DFT results

Calculations on Sc6MnSn2 in P-62m with r²SCAN yield a net magnetic moment of 0.03 μB/atom. Calculations on LiFe<sub>6</sub>Ge<sub>6</sub> in Immm with r²SCAN yield a net magnetic moment of 0.00 μB/atom. With r2SCAN+rVV10, we obtain for NbAu<sub>3</sub> in P4/mmm a net magnetic moment of 0.00 μB/atom. With r²SCAN, we obtain for YTi<sub>2</sub>CoIr in I4mm a net magnetic moment of 0.00 μB/atom. Calculations on MnNi<sub>6</sub>Ga in P4/mmm with optPBE-vdW yield a net magnetic moment of 0.64 μB/atom. With r²SCAN, we obtain for La<sub>2</sub>Y<sub>5</sub>Sc<sub>2</sub> in P-1 a net magnetic moment of 0.00 μB/atom. With r²SCAN, we obtain for ScCuSi in Pnma a net magnetic moment of 0.00 μB/atom. With r²SCAN, we obtain for ErLuIn in P6<sub>3</sub>/mmc (remark: 4f moments left out; the magnetic order is undecided) a net magnetic moment of 0.14 μB/atom. With r²SCAN, we obtain for Ba<sub>4</sub>O<sub>3</sub> in R-3m a net magnetic moment of 0.00 μB/atom. With HSE, we obtain for NbO(PO4) in P4/nmm a net magnetic moment of 0.00 μB/atom. With r²SCAN, we obtain for CaMgBe4P4 in P2/m a net magnetic moment of 0.00 μB/atom. With r²SCAN, we obtain for Sc<sub>5</sub>Zr<sub>4</sub>N<sub>10</sub> in C2/m a net magnetic moment of 0.00 μB/atom. Calculations on BaMnZnF6 in P312 with PBEsol+U yield a net magnetic moment of 0.56 μB/atom. Calculations on Fe<sub>2</sub>Si in P-3m1 (uniaxially strained by -0.8% along [0001]) with r²SCAN (remark: doubtful) yield a net magnetic moment of 0.66 μB/atom. Calculations on Y<sub>2</sub>ScNi<sub>2</sub>Bi<sub>5</sub> in I-4m2 with r2SCAN+rVV10 yield a net magnetic moment of 0.00 μB/atom. Calculations on GdAl3(BO3)4 in R32 with r²SCAN yield a net magnetic moment of 0.35 μB/atom. Calculations on SrV<sub>4</sub>S<sub>7</sub> in P2<sub>1</sub>/c with r²SCAN yield a net magnetic moment of 0.00 μB/atom. Calculations on VCoAs in P-62m with r²SCAN yield a net magnetic moment of 0.00 μB/atom. Calculations on Nb3SI7 in C2/m with r2SCAN+D4 yield a net magnetic moment of 0.00 μB/atom. Calculations on BeFe<sub>2</sub>Br<sub>8</sub> in P1 with r2SCAN+U+rVV10 yield a net magnetic moment of 0.00 μB/atom. With r²SCAN, we obtain for UFe2P2 in #139 a net magnetic moment of 0.22 μB/atom. With r²SCAN, we obtain for CaCuF<sub>4</sub> in P2<sub>1</sub>/c a net magnetic moment of 0.17 μB/atom. Calculations on Ti2MnPd9 in P4/mmm with r²SCAN yield a net magnetic moment of 0.37 μB/atom. Experimentally, Co2MnGe (Fm-3m) has a saturation moment per atom of 1.232 μB. Calculations on Heusler Co<sub>2</sub>MnGe with r²SCAN yield a net magnetic moment of 1.25 μB/atom.